First-principles data

Task: estimate the r2SCAN result for the (100) surface of YbNiSi2 (ytterbium nickel silicide) (Cmcm, orthorhombic) (no spin).
Answer: work function 4.0 eV

Task: estimate the r2SCAN+U result for Fe2AlO4 (iron aluminum oxide) (I-4m2, tetragonal).
Answer: formation energy -2.2 eV/atom

Q: What does r2SCAN+rVV10 give for ORb6Te2 (P-3m1, trigonal) (at 300 K)?
A: The median free path (heat carriers) is 7.7 nm, the median speed (heat carriers) is 1.5 km/s and the median lifetime (heat carriers) is 5.0 ps.

Q: What does r2SCAN give for RbPaIrO6 (Imma)?
A: The volume is 17 Å³/atom.

Task: estimate the r2SCAN with HSE06 band edges result for O vacancy in Ba2CaMoO6 (Fm-3m) (in the growth that favours it most) (remark: further charges may be stable; The perfect crystal gains by a distortion that a defect or a carrier set off in another calculation, so it is probably unstable at 0 K, and these numbers are for the undistorted form).
Answer: formation energy with Fermi level in mid gap -2.07 eV

Task: estimate the r2SCAN+rVV10 result for Sn5O6 (P21/c) (at 600 K).
Answer: cubic forces at classical thermal displacements percent of harmonic 23, four phonon percent of heat carrying phonons scattering 15 and tunnelling percent of conductivity 13

Task: estimate the r2SCAN+rVV10 result for MnSnS3 (manganese tin sulfide) (Pnma, orthorhombic) (at 300 K).
Answer: median speed (heat carriers along the worst direction) 1.6 km/s and median lifetime (heat carriers along the worst direction) 17 ps

Task: estimate the r2SCAN result for Pd2CuGe (palladium copper germanide) (Cmcm, orthorhombic).
Answer: states at the Fermi level per eV per atom of its element (Pd 4d) 0.41, states at the Fermi level per eV per atom of its element (Cu 3d) 0.12, states at the Fermi level per eV per atom of its element (Ge 4s) 0.11 and states at the Fermi level per eV per atom of its element (Ge 4p) 0.55

Q: What does Boltzmann equation in r2SCAN, with Ge's mass set to 118.7 give for Ge2MgO5 (Cmcm, orthorhombic) (temperature: 300, grain: 20, mass of: Ge, mass: 118.7)?
A: The share of the lattice thermal conductivity that is tunnelling between modes at 300 K by the Boltzmann equation in r2SCAN, with one element's mass changed is 9.34 %, the share of the heat-carrying phonons' scattering that is by four-phonon collisions at 300 K by the Boltzmann equation in r2SCAN, with one element's mass changed is 11.5 %, the free path beyond which half of the heat is carried at 300 K by the Boltzmann equation in r2SCAN, with one element's mass changed is 52.6 nm, the lattice thermal conductivity along a at 300 K by the Boltzmann equation in r2SCAN, with one element's mass changed is 5.44 W/(m K), the lattice thermal conductivity along b at 300 K by the Boltzmann equation in r2SCAN, with one element's mass changed is 5.94 W/(m K) and the lattice thermal conductivity along c at 300 K by the Boltzmann equation in r2SCAN, with one element's mass changed is 6.08 W/(m K).

Q: What does r2SCAN give for Ca3UO6 (R-3)?
A: The bulk over shear modulus is 2.39, the longitudinal sound speed is 5.69 km/s, the transverse sound speed is 2.95 km/s, the mean sound speed is 3.30 km/s, the Debye temperature is 397 K and the minimum lattice thermal conductivity is 1.1 W/(m K).

Task: estimate the r2SCAN+rVV10 result for TiSiTaOx glass (Ti:Si:Ta = 57:29:14) (remark: a learned potential made the glass).
Answer: harmonic heat capacity (500 K) 0.690 J/(g K) and harmonic heat capacity (600 K) 0.722 J/(g K)

Task: estimate the PBEsol result for La2AlLuO6 (lanthanum aluminum lutetium oxide) (Pm, monoclinic).
Answer: shortest distance from O to its first shell of neighbours 1.769 Å and longest distance from O to its first shell of neighbours 2.456 Å

Task: estimate the r2SCAN result for NbCo2Cu intermetallic (P4/mmm, tetragonal).
Answer: reflectance (450 nm) 66 %, reflectance (550 nm) 67 %, reflectance (633 nm) 66 % and reflectance (650 nm) 66 %

Task: estimate the r2SCAN result for Ni5Sb (Cmmm).
Answer: states at Fermi level with spin-orbit coupling 1.16 per eV per atom

Q: What does mTASK give for CdSiP2 (cadmium silicon diphosphide) (P-4m2, tetragonal)?
A: The onset of strong absorption (10 per μm) is 3.459 eV, the reflectance at 589 nm is 23.89 %, the refractive index at 589 nm is 2.901, the extinction coefficient at 589 nm is 0.163, the refractive index at 193 nm is 2.138 and the extinction coefficient at 193 nm is 2.447.
In experiments on CdSiP2 (I-42d), the refractive index is 3.16 (at 1067 nm, in the basal plane, quoted index for the OPO signal beam).

Task: estimate the r2SCAN result for RbV5S8 (rubidium vanadium sulfide) (Cm, monoclinic) (at 600 K).
Answer: median speed (heat carriers along the worst direction) 2.3 km/s and median lifetime (heat carriers along the worst direction) 9.0 ps